Measurements on Mn7LaO12 (C2/m) find a net moment of 0.2 μB/atom (a remanent moment, at a low temperature, by magnetisation measurements, on a polycrystal).
Q: What does r2SCAN meta-GGA give for cubic Mn7LaO12?
A: The net magnetization is 1.40 μ_B/atom.

Task: estimate the r2SCAN meta-GGA result for TiNbAu4 (P4/mmm).
Answer: computed SOC-corrected band gap 0.00 eV

Task: estimate the r2SCAN+rVV10 result for the (01-13) facet of VSb2I2 (P-3m1).
Answer: specific surface energy 0.46 J/m^2

Task: estimate the MACE-MPA-0 (machine-learned potential) result for LiPd2Ca2 (Immm).
Answer: bulk modulus B 48 GPa

Q: What does r2SCAN+rVV10 give for SnTl2TeO6 (P-31c)?
A: The electron density-of-states effective mass is 3.6 mₑ, the effective density of states for electrons at T = 300 K is 1.7e+20 cm⁻³, the energy distance from the lowest conduction band to the next is 0.22 eV, the mh* is 0.76 mₑ, the density-of-states mass md* for holes is 0.75 mₑ and the valence-band effective DOS at 300 K is 1.6e+19 cm⁻³.

Q: What does HSE06 + spin-orbit coupling give for KP (potassium monophosphide) (P212121)?
A: The undoped electrical conductivity over relaxation time at 900 K is 0.00011 ×10¹⁸ per Ω m s.

Task: estimate the r2SCAN meta-GGA result for ScTiAs (I4/mmm).
Answer: shortest Ti–Ti distance 2.70 angstrom, minimum Ti–As interatomic distance 2.74 angstrom and minimum Sc–As interatomic distance 2.78 angstrom

Q: What does HSE06 hybrid DFT give for Sm3SbO7 (Cmcm)?
A: The electronic part of the relative permittivity (εel) is 3.86, the n is 1.96, the double refraction is 0.006, the sub-bandgap reflectance is 0.106 and the electronic polarizability is 18.0 Å³ per formula unit.

Task: estimate the r2SCAN meta-GGA result for In2Au4MgLa (R-3m).
Answer: Vzz(La) 1.26 ×10²¹ V/m², ηQ(La) 0.00, La quadrupolar coupling magnitude 6.30 MHz, highest ν_NQR(La) 1.35 MHz, Vzz(Mg) 0.97 ×10²¹ V/m² and ηQ(Mg) 0.00

Task: estimate the r2SCAN meta-GGA result for Cu3La3Sb4 (I-43d) (at 300 K).
Answer: cubic anharmonic force as a percentage of the harmonic force at classical thermal displacements 16 and Wigner coherence term as a percentage of total κL 11

Q: What does r2SCAN meta-GGA give for the (010) facet of Os2V2H3 (Pbam)?
A: The specific surface energy is 1.84 J/m^2.

Task: estimate the r2SCAN meta-GGA result for Cd2HgMg2S4Se (Imm2).
Answer: mean atomic volume 20.1 Å3/atom

Task: estimate the vdW-DF-cx result for ScBi (scandium bismuthide) (P63/mmc) (remark: doubtful: it includes the strain energy of another functional's geometry).
Answer: ΔEf -0.75 eV per atom

Q: What does r2SCAN meta-GGA give for InZr6Sc (P4/mmm)?
A: The real part of the relative permittivity at 633 nm is -7.1 and the imaginary permittivity ε″ at 633 nm is 22.

Q: What does r2SCAN+rVV10 shifted to the HSE06 gap give for IrTlBr6 (C2/m)?
A: The real part of the refractive index for E ∥ b at 589 nm is 1.37, the refractive index n at 7° from [100] (λ = 589 nm) is 1.83 and the index of refraction at 589 nm almost perpendicular to the ab-plane is 3.71.

Task: estimate the r2SCAN meta-GGA result for MgCuP2O7 (P-1).
Answer: C45 -12.8 GPa, C46 13.0 GPa and C56 -7.4 GPa

Q: What does r2SCAN+rVV10 give for Mo2Sb2O11 (R-3m)?
A: The Sb quadrupolar coupling magnitude is 52.4 MHz and the highest ν_NQR(Sb) is 15.7 MHz.

Task: estimate the r2SCAN+rVV10 result for BaCaPtAl (R3m).
Answer: Ba 5p electron count per atom (filled states) 6.0, occupied Ba 5p band center relative to the Fermi level -14.21 eV, Pt 5d electron count per atom (filled states) 9.3, occupied Pt 5d band center relative to the Fermi level -3.54 eV, Al 3p electron count per atom (filled states) 2.6 and occupied Al 3p band center relative to the Fermi level -2.57 eV

Q: What does r2SCAN+U+rVV10 shifted to the HSE06 gap give for Rb2MgMnCl6 (R-3m)?
A: The refractive index at 589 nm (E ⊥ c) is 1.71 and the real part of the refractive index for E ∥ c at 589 nm is 1.72.

Q: What does r2SCAN meta-GGA give for LiCl·H2O (Cmcm)?
A: The r2SCAN band gap without spin-orbit coupling is 6.17 eV.

Q: What does r2SCAN+U give for RbMg4Mn6O15 (Im-3m)?
A: The site-resolved magnetic moment (Mn) is 3.09 Bohr magnetons.

Q: What does r2SCAN+rVV10 give for the (102) facet of SnInAgSe4 (I-4) (remark: may be polar)?
A: The specific surface energy is 0.58 J/m^2.

Task: estimate the r2SCAN meta-GGA result for chalcopyrite CaGeN2.
Answer: ΔEf -0.80 eV per atom

Q: What does HSE06 + spin-orbit coupling give for electrons in the conduction band of V2BiYO8 (I-4m2)?
A: The Seebeck coefficient S at T = 900 K and doping concentration 1e+18 cm⁻³ is -773 μV/K, the Seebeck coefficient S at T = 900 K and doping concentration 1e+19 cm⁻³ is -574 μV/K, the Seebeck coefficient S at T = 900 K and doping concentration 1e+20 cm⁻³ is -376 μV/K and the Seebeck coefficient S at T = 900 K and doping concentration 1e+21 cm⁻³ is -180 μV/K.

Task: estimate the r2SCAN meta-GGA result for Sn2Mg3O7 (Cmc21).
Answer: net magnetization 0.00 μ_B/atom

Q: What does HSE06 hybrid DFT give for LaLiTe (P-6m2)?
A: The computed energy band gap is 0.00 eV.

Task: estimate the r2SCAN with HSE06 band edges result for the SiGe (001)–Ru2Si interface.
Answer: electron barrier height 0.58 eV and hole barrier height 0.45 eV

Task: estimate the r2SCAN+rVV10 result for RbPbZnBr5 (C2/c).
Answer: Vzz(Zn) -1.27 ×10²¹ V/m², ηQ(Zn) 0.45, Zn quadrupolar coupling magnitude 3.76 MHz and highest ν_NQR(Zn) 1.09 MHz

Q: What does r2SCAN+rVV10 give for C13H4O2S5 (P-1)?
A: The hole mass 5° off the a-axis is 2.7 mₑ, the hole mass along an axis tilted 10° from [011] is 20 mₑ and the effective hole mass at 20 degrees from the direction perpendicular to the a–c plane is 40 mₑ.

Q: What does HSE06 with r2SCAN's spin-orbit shift give for a vertical PtSSe/In2Se3-tet heterostructure of monolayers?
A: The computed energy gap of In2Se3-tet is 1.50 eV and the computed energy gap of PtSSe is 2.11 eV.

Q: What does r2SCAN with HSE06 band edges give for Zn on N's site in wurtsalt ZnZrN2 (P3m1) (site 1c at 2/3 1/3 0.19, in equilibrium with the phases into which the crystal would decompose)?
A: The E_f(q = +3, EF = E_VBM) is -2.54 eV, the E_f(q = +2, EF = E_VBM) is 0.14 eV, the E_f(q = 0, EF = E_VBM) is 4.80 eV, the E_f(q = -1, EF = E_VBM) is 7.27 eV and the E_f(q = -2, EF = E_VBM) is 9.87 eV.

Task: estimate the r2SCAN meta-GGA result for Re2Mo3Ba3Rb2O20 (I-4).
Answer: ΔEf -2.46 eV per atom